Measurements on NiMoO4 (P2/c) find a Néel temperature of 60 K. We ran r²SCAN+U on wolframite-type nickel molybdate and found that its antiferromagnetic-to-paramagnetic transition temperature is 39 K, its mean-field ordering temperature is 54 K, its Curie–Weiss temperature is -25 K, its magnon band width is 20 meV, its max. magnon speed is 7.7 km s⁻¹ and its lowest magnon velocity is 1.7 km s⁻¹.